Computed values

| formula | symmetry | system | expt. | method | remark | result |
|---|---|---|---|---|---|---|
| InGa4AlAs6 | Pmm2 | on the lattice of InGa4AlP6 | - | HSE | - | average distance from each atom to its closest neighbor 2.384 angstrom; ⟨d⟩ from the As site to its 4 NNs 2.398 angstrom |
| monoclinic Ag3InF6 | P21/c | - | - | r²SCAN | - | mean Bader atomic volume of silver 18.7 Å³; mean Bader atomic volume of indium 11.0 Å³; mean Bader atomic volume of fluorine 13.5 Å³ |
| tetragonal CrTiIrO6 | P42nm | - | - | r²SCAN+U | - | E_above_hull 40 meV/atom; density 6.92 g cm⁻³; E_form (SOC) -2.134 eV per atom |
| MgCd3Se4 | P21/m | on the lattice of MgCd3S4 | - | HSEsol | - | calculated lowest direct band-gap energy E_dir 0.813 eV |
| orthorhombic MgHf2TiN4 | Imma | - | - | r²SCAN | - | density of electronic states at εF 0.27 per eV per atom |
| monoclinic GaAlO3 | - | Al_i center, in the growth that favours it most | - | r²SCAN with HSE06 band edges | further charges may be stable | charge-state +3 formation energy (EF at the VB maximum) -5.02 eV; charge-state +2 formation energy (EF at the VB maximum) -1.13 eV; charge-state +1 formation energy (EF at the VB maximum) 2.51 eV |
| Ag2Ga2SeTe3 | C2 | P substituting for Te (site 2 of 2), 1 in 12 | - | r²SCAN | - | lattice constant a 13.20 angstrom; b lattice parameter 6.240 angstrom; unit-cell parameter c 6.220 angstrom; average distance from the dopant site to its 4 nearest neighbors 2.376 angstrom; relative change in volume per atom -2.466 % |
| monoclinic CuP2 | P21/c | at 300 K | thermal conductivity 4.66 W/(m K) (single crystal, in the basal plane, 300 K, less the electrons' part, steady-state comparative method) | r²SCAN | - | lattice contribution to the thermal conductivity 2.9 W/m·K; isotopically pure lattice thermal conductivity 2.9 W/m·K; phonon thermal conductivity κph in grains of size 100 nm 1.9 W/m·K; lattice thermal diffusivity (D_lat) 1.3 mm²/s; CV 2.23 MJ/(m³ K); heat-capacity-weighted anharmonic linewidth-to-frequency ratio in percent 3.0 |
| orthorhombic SrLa2O4 | Pnma | - | - | r²SCAN | - | √⟨u_a²⟩ of O at 298 K 0.110 angstrom; rms vibrational amplitude of O in the b direction at 298 K 0.095 angstrom; rms displacement of O along c at 298 K 0.102 angstrom |
| monoclinic C2H7ClN4S | P21/c | - | - | r²SCAN+rVV10 | - | E_above_hull 52 meV/atom; E_coh 4.04 eV per atom; density 1.65 g cm⁻³ |
| orthorhombic RhF4 | Fdd2 | - | - | r²SCAN | - | K0 40 GPa |
| V2Mo3O14 | Pna21 | - | - | r²SCAN+U | without LO-TO splitting | top zone-centre optical mode 1031 cm⁻¹ |